* MgZnTeS (No. 156): HSE06 computed band gap 2.46 eV
* W2CrFe (Fm-3m): HSE06 computed band gap 0.00 eV
* InAlP2 (P-4m2): r2SCAN computed band gap 1.92 eV [experiment: In0.5Al0.5P (zincblende random alloy, F-43m): smallest direct gap 2.6 eV (film, low-temperature optical absorption)]
* Mn2SnV3(PO4)6 (P1): r2SCAN+U computed band gap 0.41 eV
* RbHf2(AsO4)3 (R-3c): DD-RSH-CAM with spin-orbit coupling computed band gap 8.87 eV
* TaNbB4 (No. 47): HSEsol+SOC computed band gap 0.00 eV
* Rb2Na2ZrTe4 (No. 21): r2SCAN+rVV10 computed band gap 1.93 eV
* Ga2AlAs3 (P3m1): r2SCAN0 computed band gap 2.55 eV
* Pb4CmF11 (No. 160): HSE06 computed band gap 5.82 eV
* Ba3Sr5Sn16 (No. 6): PBEsol computed band gap 0.00 eV
* Ca3GeSe2S2 (No. 9): G0W0 with spin-orbit coupling computed band gap 2.02 eV
* C8H4N2Se2 (P21/c): optPBE-vdW computed band gap 2.80 eV
* Ag2MgSnS4 (No. 82): HSE06 computed band gap 1.93 eV
* CaCd5O6 (No. 12): HSE06 computed band gap 1.57 eV
* K3HTe (No. 221): HSE06 computed band gap 3.86 eV
* Zr2TeSe2 (No. 71): HSE06 computed band gap 0.00 eV